With DFT-r2SCAN, we obtain for LiUN2 in I41/amd a formation energy from the elements of -1.43 eV atom⁻¹.

With DFT-PBEsol, we obtain for ordered Sc0.5Al0.5N in P-4m2, #115 (+1.5% biaxial strain parallel to (100)) a conduction-band effective mass of 0.61 m₀.

With DFT-PBEsol, we obtain for Mo2CAl in P-6m2, #187 an orientation-averaged ρλ product of 11.15 10⁻¹⁶ Ω m², an in-plane ρ_0 × λ (⊥ c) of 8.480 10⁻¹⁶ Ω m², a product of resistivity and electron mean free path along the c direction of 30.22 10⁻¹⁶ Ω m², a Voigt-Reuss-Hill Poisson ratio ν_VRH of 0.260, an aggregate compressional wave velocity V_P of 7.302 km/s and a speed of sound (shear waves, polycrystal) of 4.159 km/s.

Calculations on TiNbWAl5 intermetallic in P4/mmm, #123 with DFT-PBEsol yield a frequency of the lowest Γ-point optical mode (negative values denote imaginary frequencies) of 121.0 cm⁻¹.

Calculations on BeZn3S4 in P-43m with DFT-PBE yield an aggregate compressional wave velocity V_P of 5.840 km/s, a speed of sound (shear waves, polycrystal) of 3.237 km/s and a Debye temperature derived from elastic moduli of 405.0 K.

Calculations on fluorite-type lanthanum dihydride in Fm-3m, #225 (+3% biaxial strain parallel to (001)) with DFT-PBEsol yield a cell volume per atom of 14.9 Å^3/atom. As measured, unstrained LaH2 (Fm-3m) has a volume of 15.00 Å³/atom (diffraction).

With PBEsol, at 300 K with vibrations, we obtain for NaBaOs4P4 in Cmmm a vibrationally corrected PBEsol equilibrium volume at 300 K of 19.08 Å^3/atom.

Calculations on W2Ta intermetallic in P-3m1, #164 with DFT-PBE yield a frequency of the lowest Γ-point optical mode (negative values denote imaginary frequencies) of 148.6 cm⁻¹.

Calculations on Hg3Te2F2 in I213, #199 with r²SCAN+rVV10 yield a calculated E_g of 2.13 eV.

Calculations on Zn3P2F2 in P2, #3 with r²SCAN+rVV10 yield a net magnetic moment μ of 0.00 μB/atom.

With isotropic Eliashberg theory in PBEsol, we obtain for AlB2-type titanium diboride in P6/mmm, #191 an isotropic Migdal–Eliashberg critical temperature of 0.0 K.

With r²SCAN's bands with HSE06's correction to the gap (with spin-orbit coupling), we obtain for AlIBr2 in Cm, #8 (temperature: 300, carriers: holes, doping: 19) a calculated fundamental gap including spin–orbit effects of 3.36 eV.

With Boltzmann equation in r²SCAN, we obtain for Na3BiO4 (sodium bismuth oxide) in P2/c, #13 an average lattice thermal conductivity at 300 K from the Boltzmann transport equation with r2SCAN of 2.91 W/(m K), a ratio of κ_L in the most conductive direction to that in the least conductive at 300 K (Boltzmann transport, r²SCAN) of 1.43 and a minimum over directions of the lattice thermal conductivity κ_l at 300 K from r2SCAN Boltzmann transport of 2.39 W/(m K).

With r²SCAN+rVV10, we obtain for Sc2CI2 in P-3m1 a crystallographic density D_x of 5.11 g/cm3, a signed distance to the hull of all other phases (positive above) of 24 meV atom⁻¹ and an E_coh of 4.91 eV atom⁻¹.

Calculations on NaBe13 in Fm-3c with r²SCAN+rVV10 yield a crystallographic density D_x of 1.75 g/cm3, a signed distance to the hull of all other phases (positive above) of 39 meV atom⁻¹, an E_coh of 3.65 eV atom⁻¹ and an electronic density of states at the Fermi level N(E_F) of 0.09 per eV per atom.

Calculations on B1 strontium monotelluride (+2.4% biaxial strain parallel to (110)) with DFT (LDA) yield an orientationally averaged effective hole mass (harmonic average) of 0.309 m₀, a total energy per atom referenced to zero strain of 9.406 meV atom⁻¹ and an average in-plane stress (tensile positive) of 1.730 GPa.

Calculations on B2 rhodium aluminide with DFT-PBEsol (remark: without LO-TO splitting) yield a highest optical phonon frequency at Γ of 290 cm⁻¹.

With DFT-PBE, we obtain for Li6TeO6 (lithium orthotellurate) in R-3, #148 a formation energy from the elements of -1.80 eV atom⁻¹.

Calculations on 2H-carborundum (-0.75% biaxial strain parallel to (10-10)) with EDIP (force field) yield a frequency of the lowest Γ-point optical mode (negative values denote imaginary frequencies) of 308.8 cm⁻¹.

Calculations on Rb2AgC2N2 in P-1, #2 (gap: HSE06, wavelength: 589, thickness: 500) with HSE06, changed by as much as spin-orbit coupling changes PBE's yield a calculated fundamental gap including spin–orbit effects of 3.31 eV.

With DFT-r2SCAN, we obtain for ScMoN2 in P63/mmc a cell volume per atom of 10.6 Å^3/atom.

With DFT-r2SCAN, we obtain for RbFeBr2F in I4/mmm a net magnetic moment μ of 0.00 μB/atom.

With DFT (LDA), we obtain for Al2V2Re2O15 in R-3m a net magnetic moment μ of 0.00 μB/atom.

Calculations on Ir2ZnSn2 intermetallic in P-3m1, #164 with DFT-r2SCAN yield a net magnetic moment μ of 0.00 μB/atom.

With r²SCAN+U, we obtain for Li2MnSiO4 (lithium manganese orthosilicate) in P1, #1 a crystallographic density D_x of 3.15 g/cm3 and a signed distance to the hull of all other phases (positive above) of 22 meV atom⁻¹.

With DFT-HSE06, we obtain for Li3Ag9Au4Te8 (lithium silver gold telluride) in R3, #146 a calculated direct band gap of 0.99 eV and a calculated fundamental gap including spin–orbit effects of 0.73 eV.

Calculations on delafossite copper(I) aluminate in R-3m, #166 with PET-OMAD-S (machine-learned potential) yield a bulk modulus K of 180 GPa. When it is measured, the bulk modulus is 200 GPa (high-pressure X-ray diffraction).

Calculations on HfGeSiN4 in Cm, #8 with DFT-PBEsol yield an orientationally averaged effective hole mass (harmonic average) of 0.663 m₀.

Calculations on ordered CdTe0.25Se0.75 in P-43m, #215 with TASK yield a calculated E_g of 1.85 eV.

Calculations on Gd2OsO7 (gadolinium osmium oxide) in P-1, #2 with DFT-r2SCAN yield a net magnetic moment μ of 0.00 μB/atom.

Calculations on Ti in P6/mmm (+2.25% shear strain between [11-20] and [0001]) with DFT-PBEsol yield a near-Fermi-level density of states (DOS, window half-width ≈ 0.2 eV) of 0.965 states/eV per atom, an average Fermi velocity of 2.275 10⁵ m/s, an unscreened plasma energy averaged over polarisation directions of 3.229 eV, an orientation-averaged ρλ product of 13.95 10⁻¹⁶ Ω m², a total energy per atom referenced to zero strain of 1.457 meV atom⁻¹ and a shear stress τ of 1.251 GPa. Measurements on unstrained Ti (P63/mmc) find a plasma energy of 2.52 eV (Drude fit by eye to infrared optical constants).

Calculations on LiCaIr in P63/mmc with DFT-r2SCAN yield a crystallographic density D_x of 7.11 g/cm3, an E_coh of 3.61 eV atom⁻¹ and an electronic density of states at the Fermi level N(E_F) of 0.09 per eV per atom.